{"formula": "C9H3Cl2NO2S", "sg": "C2/c", "case": "under 3 GPa pressure", "xc": "HSE06+D3", "electron band mass [m₀]": 3.31}
{"formula": "NaBaTiBiO6", "sg": "F-43m", "xc": "HSE", "electron band mass [m₀]": 0.35}
{"formula": "ordered CdS0.8Se0.2", "sg": "R3m", "case": "(0001) plane strained biaxially by +0.5%", "xc": "r²SCAN", "electron band mass [m₀]": 0.14}
{"formula": "ordered CdSe0.25S0.5Te0.25", "sg": "Cm", "xc": "LAK", "electron band mass [m₀]": 0.14}
{"formula": "α-Ga2O3", "xc": "r²SCAN", "electron band mass [m₀]": 0.25, "experiment": "Ga2O3 (alpha (corundum, rhombohedral), R-3c): electron mass 0.297 m_e (film, in the basal plane, infrared ellipsometry)"}
{"formula": "SrGeF", "sg": "R-3m", "case": "+2.25% shear deformation between [1-100] and [11-20]", "xc": "MGGAC", "electron band mass [m₀]": 0.32}
{"formula": "AgMnV2O7", "sg": "C2", "xc": "r2SCAN+U", "electron band mass [m₀]": 3.10}
{"formula": "K3Mg2F7", "sg": "I4/mmm", "case": "-1% biaxial strain in the (001) plane", "xc": "GGA-PBEsol", "electron band mass [m₀]": 0.56}
{"formula": "NaK2TlBr4", "sg": "Cmmm", "xc": "LDA", "remark": "doubtful", "electron band mass [m₀]": 0.44}
{"formula": "ordered TiSnTe0.5S1.5Se2", "sg": "P1", "xc": "optB86b-vdW", "electron band mass [m₀]": 0.65}
{"formula": "C7H7BrSe", "sg": "Pna21", "xc": "r2SCAN+rVV10", "electron band mass [m₀]": 3.70}
{"formula": "Ce2(CN2)NBr", "sg": "Cmmm", "xc": "r²SCAN", "electron band mass [m₀]": 1.20}